DFT results

crystal; symmetry; case; method; remark; volume [Å³ per atom]; experiment
Ge1 Pt2 Si1 Ti2; P-4m2; -; r²SCAN; -; 17.2; -
bct ErRh4B4; -; -; r²SCAN; -; 11.5; volume 11.45 Å³/atom (diffraction)
O8 Pb5; C2/m; -; HSE06; -; 17.1; -
Fe1 In2 Na3 O6; C2/m; -; r2SCAN+U; -; 11.8; -
Li1 Sn1 Te2; C2/c; -; r2SCAN+rVV10; -; 27.3; -
Ba2Ag5Zn3; P-4m2; -; r²SCAN; -; 23.6; -
Al2 Mg1 Se4; R-3m; -; r2SCAN+rVV10; -; 23.9; -
Cr1 Fe6 Mn2; C2/m; -; r²SCAN; -; 12.3; -
Ge1 Mg1 Se2; P-3m1; -; SCAN; -; 21.9; -
Cr4Ru; I4/m; -2% biaxial strain in the (001) plane; GGA-PBEsol; -; 11.4; -
F1 I2 Y1; P63/mmc; (11-20) in-plane biaxial strain of +1.5%; HSE06+D3; -; 29.3; -
MgHgSi2As3P; P1; -; GGA-PBEsol; -; 22.8; -
AlTaO4; Pbcn; -; r²SCAN; -; 10.0; volume 10.06 Å³/atom (diffraction)
Ba1 In3 Mg1; I-4m2; -; r²SCAN; -; 29.5; -
Sc2Se3; P21/m; -; r²SCAN; -; 24.8; -
Mn2OSe; I-42d; -; r²SCAN; not the ground state; 18.6; -
Au1 Ga1 Sn2; R3m; -; r²SCAN; -; 23.9; -
Au1 La1 O1 S1; P21; -; r²SCAN; -; 24.2; -
FeB-type TiSi; -; -; r²SCAN; -; 14.7; -
Al1 Au6 Mg8; R-3; -; r²SCAN; -; 19.6; -
Al1 In1 Te2; P4/mmm; -; GGA-PBEsol; -; 26.8; -
Cl8 Mo1 Rb1 Tl2; P2/m; -; r2SCAN+U+rVV10; -; 28.1; -
S3 Sc2; R-3; -; r²SCAN; -; 21.7; -
CaB2O4-I; -; -; r²SCAN; -; 11.0; volume 10.98 Å³/atom (diffraction)